CMoW (space group P31m, No. 157) by r2SCAN => bulk modulus 333 GPa
Be₂P₂Sc₂Y (space group R3̄m, No. 166) by r2SCAN => magnetic moment per atom 0.00 Bohr magnetons per atom
WSiC2 (space group P3m1) by PET-MAD-S 1.6 (machine-learned potential) => lowest ω_opt(Γ) (< 0 if imaginary) 169.6 1/cm
B₂BeSe₄ (space group Pc, No. 7) by r2SCAN => mass per unit volume 4.78 g/cm3, energy above the convex hull of competing phases 61 meV per atom, energy of cohesion 4.11 eV per atom
α-beryllium hydride (space group Ibam, No. 72) by r2SCAN => mean atomic volume 7.8 Å^3/atom [expt.: volume 8.09 Å³/atom (diffraction)]
Na3Tl5S8 (space group P422) by r2SCAN => mass per unit volume 5.77 g/cm3, energy above the convex hull of competing phases 42 meV per atom, energy of cohesion 2.89 eV per atom
ZrTaCH (space group P3̄m1, No. 164) by PBE => magnetic moment per atom 0.00 Bohr magnetons per atom
Ag₂AuCd (space group P3̄m1, No. 164) by PBEsol => mean atomic volume 17.4 Å^3/atom